Calculated properties

Formula	Symmetry	System	Theory	Remark	Result	experiment
cubic Au3Bi4La3	I-43d	-	DFT-HSE06	-	calculated lowest direct bandgap 0.80 eV	-
tetragonal ordered Hf0.5Ti0.5O2	I-4m2	-	DFT-PBEsol	-	cell length a 3.878 angstrom; unit cell dimension c 10.03 angstrom; ρ 6.396 g/cm3; average nearest-neighbor distance ⟨d_NN⟩ 1.978 angstrom	Hf0.5Ti0.5O2 (Pbcn): density 7.21 g/cm³
hexagonal Mg2Os3Si	P63/mmc	-	DFT-r2SCAN	-	enthalpy of formation 0.0 eV per atom	-
Y2SiS	I41/amd	-	anisotropic Eliashberg theory in r²SCAN	-	anisotropic Eliashberg T_c (r2SCAN) 0.0 K	-
cubic F2Sr	Fm-3m	biaxial ε_∥ = +0.75%, (110) plane	DFT-PBEsol	without LO-TO splitting	highest optical phonon frequency at Γ 283 cm-1	unstrained F2Sr (fluorite, Fm-3m): highest zone-centre phonon 383 cm⁻¹ (300 K)
tetragonal B2BaIr2	I4/mmm	-	DFT-PBE	-	enthalpy of formation -0.5 eV per atom	-
LuYO3	P3m1	on the lattice of LaYO3	DFT-PBEsol	-	minimum optical phonon frequency ω_min at the Γ point (imaginary modes negative) 87.66 cm-1	-
orthorhombic Ga2N4ScY	Cmmm	-	DFT (LDA)	-	density of states within about 0.2 eV of the Fermi energy 0.108 states/eV per atom	-
monoclinic MnO5Sr4	P21/m	-	DFT-r2SCAN	-	magnetic moment 0.0 μ_B/atom	-
NaAgOs2O6	C2/c	-	DFT-r2SCAN	-	magnetic moment 0.0 μ_B/atom	-
monoclinic Ac2HfMgO6	P21/c	-	HSE06, of the electrons alone, at long wavelengths	-	refraction index 2.029; birefringence 0.018	-
orthorhombic O8PbSi3	Immm	-	DFT (LDA)	doubtful: it includes the strain energy of another functional's geometry	formation energy referenced to the P42/mnm phases of PbO2 and SiO2 191.3 meV per atom	-
rhombohedral ordered Mg0.5Zn0.5O	R-3m	biaxial ε_∥ = +4.5%, (0001) plane	PBE+D3(BJ)	-	calculated smallest valence-to-conduction band gap at the same k-point 2.355 eV	Mg0.5Zn0.5O (alloy, P63mc): band gap 4.5 eV (film)
rhombohedral HgNa4Sb2	R-3m	-	an optimally tuned hybrid with spin-orbit coupling	-	calculated energy band gap 1.4 eV	-
orthorhombic LiO3	Imm2	-	DFT-r2SCAN	-	calculated lowest direct bandgap 1.63 eV	-
rhombohedral Au3Ni3Sn2	R-3m	-	r²SCAN+rVV10	-	density of states within about 0.2 eV of the Fermi energy 0.448 states/eV per atom	-
C54-Si2Ti	-	-	DFT-PBE	-	mean atomic volume 14 Å³/atom	volume 14.14 Å³/atom (diffraction)
KSnP	P63mc	-	PET-OMAD-S (machine-learned potential)	-	mean atomic volume 29 Å³/atom	-
fluorite-type LaH2	Fm-3m	-0.5% biaxial strain in the (001) plane	WC	-	density of states within about 0.2 eV of the Fermi energy 0.317 states/eV per atom; average Fermi velocity 5.083 10⁵ m/s	-
rock-salt HfN	-	neutral N self-interstitial (N_i), 32-atom supercell, N-rich conditions	PBE+rVV10L	doubtful: it includes the strain energy of another functional's geometry	defect formation enthalpy ΔH_f 2.5 eV	-
orthorhombic Fe2Mn2Si	P212121	-	DFT-r2SCAN	-	ρ 6.54 g/cm3; cohesive energy (E_coh) 4.23 eV per atom; DOS at E_F 0.468 per eV per atom	-
tetragonal Ag2Sn2Sr	I4/mmm	-	r²SCAN+rVV10	-	planar-surface α_s 46 %; −Re(ε)/Im(ε) at a wavelength of 300 nm 0.46	-
rhombohedral MoRb4S3Se	R3m	-	HSE06@PBE	doubtful: the k-points may have missed a band edge, or a crossing of bands	calculated energy band gap 1.4 eV	-
monoclinic H4IrMg2	C2/m	-	DFT-r2SCAN	-	enthalpy of formation -0.4 eV per atom	-